Crystal & Symmetry & Method & Remark & Result & experiment \\
\hline
RbLuMo₂O₈ & P3̄m1, #164 & HSE & - & calculated Eg (direct) 5.58 eV; calculated electronic band gap Eg with SOC included 5.53 eV; calculated direct band gap with SOC 5.55 eV & - \\
BiAl₂Se₄ & P4/nnc, #126 & r2SCANh & - & calculated Eg (direct) 3.18 eV; calculated electronic band gap Eg with SOC included 2.22 eV; crystallographic density Dx 4.93 g/cm^3; energy above the convex hull of competing phases -49 meV atom⁻¹ & - \\
HfTa2TeO10 & I-4m2 & HSE & - & calculated Eg (direct) 2.75 eV; crystallographic density Dx 7.19 g/cm^3; energy above the convex hull of competing phases 50 meV atom⁻¹ & - \\
RbRhTeO₆ & P312, #149 & HSE & - & calculated Eg (direct) 1.83 eV & - \\
In₆S₇ & P2₁/m, #11 & HSE & - & calculated Eg (direct) 0.81 eV; calculated electronic band gap Eg with SOC included 0.81 eV & band gap = 0.93 eV (optical band-edge spectroscopy), band gap = 0.64 eV (single crystal, electrical conductivity and Hall coefficient against temperature) \\
In₂P₂S₆ & Pc, #7 & HSE & - & calculated Eg (direct) 1.43 eV; calculated electronic band gap Eg with SOC included 1.26 eV & - \\
C16H21AlClN & P-1 & HSE & - & calculated Eg (direct) 5.25 eV; calculated electronic band gap Eg with SOC included 5.13 eV & - \\
Cs2NpI4Cl2 & C2/m & HSE & - & calculated Eg (direct) 2.45 eV & - \\
C₁₂H₁₄N₄O₆ & P1̄, #2 & HSE & - & calculated Eg (direct) 3.76 eV; calculated electronic band gap Eg with SOC included 3.63 eV & - \\
PrHIBr & P-3m1 & HSE & 4f levels left out & calculated Eg (direct) 4.19 eV; calculated electronic band gap Eg with SOC included 3.86 eV; calculated direct band gap with SOC 4.01 eV & - \\
NaAgMn₂Br₆ & R3, #146 & HSE & - & calculated Eg (direct) 4.08 eV & - \\
Li2MgSc4Si8O24 & C2/m & GGA-PBEsol & - & calculated Eg (direct) 4.75 eV & - \\
C15H21NO3 & P21 & HSE & - & calculated Eg (direct) 4.24 eV; calculated electronic band gap Eg with SOC included 4.24 eV & - \\
NaLiSn₂Te₃ & P6₃mc, #186 & r2SCANh & - & calculated Eg (direct) 1.53 eV; crystallographic density Dx 5.13 g/cm^3 & - \\
K₂ZnBr₃Cl & P2₁/m, #11 & HSE & - & calculated Eg (direct) 5.08 eV & - \\
ZnGeF4 & I-4 & r²SCAN & - & calculated Eg (direct) 4.58 eV & - \\
KNiRuBr6 & P312 & HSE & - & calculated Eg (direct) 1.94 eV & - \\
Ba₃MnTa₄O₁₅ & P4/mbm, #127 & HSE & - & calculated Eg (direct) 2.19 eV; calculated electronic band gap Eg with SOC included 2.19 eV & - \\
CaSi₆N₈ & Imm2, #44 & HSE & - & calculated Eg (direct) 4.84 eV & - \\
Al₂S₃ & Fddd, #70 & HSE & - & calculated Eg (direct) 2.69 eV; calculated electronic band gap Eg with SOC included 2.48 eV & Al2S3 (wurtzite): band gap = 4.1 eV (298 K); Al2S3 (α, P61): band gap = 4.1 eV (300 K) \\
Ga₂SnTe₄ & Cccm, #66 & HSE & - & calculated Eg (direct) 1.22 eV; calculated electronic band gap Eg with SOC included 1.00 eV; calculated direct band gap with SOC 1.14 eV & - \\
Rb₄FeS₄ & P4₂/nmc, #137 & HSE & - & calculated Eg (direct) 0.81 eV & - \\
K₃Lu(BO₃)₂ & Pnnm, #58 & HSE & - & calculated Eg (direct) 4.90 eV; calculated electronic band gap Eg with SOC included 4.91 eV & - \\
C₁₃H₅F₅O₂ & P2₁, #4 & HSE & - & calculated Eg (direct) 2.84 eV; calculated electronic band gap Eg with SOC included 2.84 eV & - \\